Computed values

## tetragonal rhenium iron aluminum silicide (Re2Fe2Al2Si5) (space group P-4c2, No. 116), temperature: 300
Boltzmann equation in PET-MAD, on a structure that the potential relaxed and DFT didn't results
mean LTC at 300 K (phonon Boltzmann equation, machine-learned force field): 5.95 W m-1 K-1
BTE-calculated κ_latt in the direction of easiest heat flow at 300 K (ML interatomic potential): 6.62 W m-1 K-1
min. principal κ_L (300 K, BTE, MLIP): 4.62 W m-1 K-1
κ_ph anisotropy ratio (max/min, 300 K, MLFF + BTE): 1.43
average isotopically pure lattice thermal conductivity at 300 K (BTE, machine-learning potential): 5.97 W m-1 K-1
mode-averaged relative phonon linewidth ⟨Γ/ω⟩ (MLFF + BTE, 300 K): 1.10 %

## orthorhombic cesium cadmium aluminum fluoride (CsCdAlF6) (space group Imma, No. 74)
r2SCAN shifted to the HSE06 gap results
long-wavelength refractive index: 1.46
ion-clamped dielectric constant: 2.14
index of refraction at 589 nm: 1.47
Δn (long-wavelength limit): 0.005
birefringence Δn at 589 nm: 0.006
constringence: 92

## monoclinic barium strontium silver selenide (Ba3SrAg4Se6) (space group Cm, No. 8)
r2SCAN meta-GGA results
atomic volume: 28 A^3/atom

## orthorhombic intermetallic MnNi4 (space group Cmmm, No. 65)
r2SCAN, for its lowest face results
surface energy γ: 2.17 J/m2
workfunction ϕ: 4.70 eV

## AgCuS (space group Cmcm), electrons
HSE06 + SOC results
thermoelectric power (TEP) at 300 K with doping of 1e+18 per cubic centimetre: -458 uV/K
thermoelectric power (TEP) at 300 K with doping of 1e+19 per cubic centimetre: -263 uV/K
thermoelectric power (TEP) at 300 K with doping of 1e+20 per cubic centimetre: -114 uV/K
thermoelectric power (TEP) at 300 K with doping of 1e+21 per cubic centimetre: -54 uV/K

## rhombohedral strontium niobium oxide (Sr3Nb2O8) (space group R-3m, No. 166)
HSE06 hybrid DFT results
ion-clamped dielectric constant: 3.30
index of refraction: 1.82
n_max − n_min: 0.034
optical reflectivity at photon energies below E_g: 0.084
electronic polarizability volume: 21.1 Å³ per formula unit

## monoclinic tin niobium fluoride (SnNbF7) (space group P2_1/m, No. 11)
r2SCAN+rVV10 results
E_form: -3.1 eV atom⁻¹

## rhombohedral intermetallic CoPt3Al4 (space group R3, No. 146)
DFT (PBEsol) results
B_0: 194 GPa

## hexagonal palladium indium antimonide (Pd2InSb) (space group P-6m2, No. 187)
r2SCAN meta-GGA results
bare intraband plasma frequency ħω_p: 6.51 eV
smallest eigenvalue of the unscreened plasma frequency tensor: 4.71 eV
position of the lowest plasmon resonance: 13.49 eV
plasmonic FOM (−Re ε/Im ε) at 633 nm: 0.18
solar-weighted absorptance of an optically thick sample: 35 %
luminous transmittance of a 10 nm thick film: 29 %

## orthorhombic lead tetroxide (space group Pbam, No. 55), P = 6 GPa
DFT (PBEsol) results
atomic volume: 15 A^3/atom
expt.: Pb3O4 (P42/mbc) at ambient pressure: volume = 18.20 Å³/atom (293 K, diffraction)

## cubic TiN(100) deposited on cubic PbSe(100)
r2SCAN+rVV10 results
shortest interatomic distance across the interface: 2.87 Å

## Sr2K2NiO2Se2 (space group I4/mmm)
rev-vdW-DF2+SOC results
N(E) within ~0.2 eV of E_F: 0.369 states/eV per atom
highest spin magnetic moment among all atomic sites: 1.051 μB
maximum on-site orbital magnetic moment (absolute value): 0.124 μB

## CsAgDyCl5 (space group C2/c)
r2SCAN+rVV10 results
density-of-states mass of conduction electrons: 0.60 m0
300 K effective density of conduction-band states N_C: 1.2e+19 cm^-3
energy separation to the next conduction band: 0.58 eV
hole effective mass: 2.5 m0
valence band DOS mass: 2.2 m0
valence band effective density of states N_v at 300 K: 8e+19 cm^-3

## trigonal copper palladium telluride (CuPd2Te6) (space group P-31m, No. 162)
r2SCAN+rVV10 results
reflectance at 450 nm: 76 %
reflectance at 550 nm: 81 %
reflectance at 633 nm: 80 %
reflectance at 650 nm: 80 %

## hexagonal intermetallic Fe3Ni13 (space group P-6m2, No. 187)
r2SCAN meta-GGA results
atomic volume: 11 A^3/atom

## tetragonal barium strontium palladium antimonide (Ba2SrPd4Sb3) (space group P-4m2, No. 115)
r2SCAN+rVV10 results
Drude plasma frequency: 2.90 eV
v_F,rms: 4.26 ×10⁵ m/s
ρ·λ: 27.2 ×10⁻¹⁶ Ω m²
minimum plasma frequency: 2.21 eV
highest plasma frequency ω_p in any direction: 3.18 eV
best-axis ρλ: 22.0 ×10⁻¹⁶ Ω m²